DFT results

Within r2SCAN, CaGeF6 in R-3, No. 148 (remark: without LO-TO splitting) is found to have a highest phonon wavenumber at q = 0 (without LO–TO splitting) of 649 cm-1.
Within r2SCAN, La3NiPd4 in P-6, No. 174 is found to have a V/N of 21.8 Å³/atom.
Within PBE, CsAu2Ge2 in I4/mmm is found to have a ΔE_f of -0.15 eV per atom.
Within r2SCAN+rVV10, AlTaO4 in I41md is found to have a ρ of 7.35 g cm⁻³, a signed distance to the hull of all other phases (positive above) of 45 meV/atom and a cohesive energy of 7.13 eV per atom. Experimentally, AlTaO4 (alumotantite, Pbcn) has a density of 7.47 g/cm³.
Ni2ZnGa in P4/mmm was studied in r2SCAN, where its K_0 equals 173 GPa.
Within PBE, GeSiO4 in I41md is found to have a calculated largest spacing between adjacent energy levels near the Fermi level of 3.088 eV and a calculated ε(lowest unoccupied) − ε(highest occupied) of 3.088 eV.
Within PBEsol, Be2ThB2O7 in Pmn21 is found to have a net magnetic moment μ of 0.00 μB per atom.
LaBi3O4S2 in Pm, No. 6 was studied in at 0 K, r2SCAN, where its largest clamped electro-optic coefficient equals 43.03 pm/V, its clamped Pockels figure of merit n³r maximised over direction equals 996.0 pm/V and its maximum ratio of clamped n³r to the dielectric constant in the field direction equals 7.88 pm/V.
potassium trichloride in R-3m, No. 166 was studied in r2SCAN, where its calculated E_gap equals 2.69 eV.
Within r2SCAN+rVV10, ordered TiW0.5Mo0.5S5 in Pmn21, No. 31 (temperature: 300) is found to have a κ_L (avg., isotopically pure, 300 K, r2SCAN-BTE) of 10.52 W/m·K, a fractional four-phonon contribution to the inverse lifetime of heat-carrying phonons at 300 K from Boltzmann transport theory at the r2SCAN level of 17 % and a phonon mean free path at 50% cumulative lattice thermal conductivity at 300 K (BTE, r2SCAN) of 46.1 nm.
Within vdW-DF-cx, HfPtSi in F-43m, No. 216 (+1.5% (111) biaxial strain) is found to have a calculated E_gap of 1.10 eV.
Within r2SCAN, rock-salt hafnium(III) nitride (ε_[110] = +0.8%, uniaxial) (remark: without LO-TO splitting) is found to have a highest phonon wavenumber at q = 0 (without LO–TO splitting) of 495 cm-1.
Within r2SCAN, TaVN in P3m1, No. 156 (constrained to the TaVC lattice) is found to have a phonon contribution to the basal-plane electrical resistivity at 300 K of 22.38 μΩ·cm, a phonon-induced electrical resistivity in the c direction at 300 K of 18.13 μΩ·cm, an electron-phonon coupling constant λ of 0.484 and an electron mean free path (EMFP) at 300 K of 4.963 nm.
Cs2NaAlF6 in Fm-3m, No. 225 was studied in PBE0, where its V/N equals 16.2 Å³/atom. Experimentally, Cs2NaAlF6 (R-3m) has a volume of 16.42 Å³/atom (diffraction).
Within r2SCAN+rVV10, K4CdP2 in R-3m, No. 166 is found to have a ρ of 2.22 g cm⁻³, a signed distance to the hull of all other phases (positive above) of -46 meV/atom and a cohesive energy of 2.19 eV per atom.
LaRhTe in F-43m, No. 216 was studied in r2SCAN, where its V/N equals 25.5 Å³/atom.
B1 potassium iodide was studied in LDA, where its K_0 equals 16 GPa. As measured, KI (Fm-3m) has a bulk modulus of 11.62 GPa (rocksalt, 298 K, isothermal, from compiled elastic constants).
Within PBE, the point defect N(O) (site 1 of 2) in barium zirconium oxide in I4/mcm, No. 140 (substitution level 1/18) is found to have a calculated ε(lowest unoccupied) − ε(highest occupied) of 0.000 eV.
Within DD-r2SCANH with spin-orbit coupling, LuAlWO6 in P312, No. 149 is found to have a calculated E_gap of 5.45 eV.
Within r2SCAN, cadmium(II) telluride in P6422, No. 181 is found to have a net magnetic moment μ of 0.00 μB per atom.
kesterite copper zinc tin selenide in I-4, No. 82 was studied in r2SCAN, where its K_0 equals 64 GPa.
zinc-blende mercury(II) selenide in F-43m, No. 216 (4 GPa) was studied in PBE+D4, where its V/N equals 27.8 Å³/atom. In the lab, HgSe (F-43m) at ambient pressure shows a volume of 28.15 Å³/atom (diffraction).
Within MACE-MPA-0 (machine-learned potential), ordered Zr0.5Hf0.5N in P-6m2, No. 187 is found to have a min. optical phonon freq. at Γ (imag. as negative) of 149.3 cm-1.
Within HSE06, RbPO3 in Pnma is found to have a V/N of 18.3 Å³/atom. When RbPO3 (P21/c) is measured, the volume is 16.50 Å³/atom (diffraction).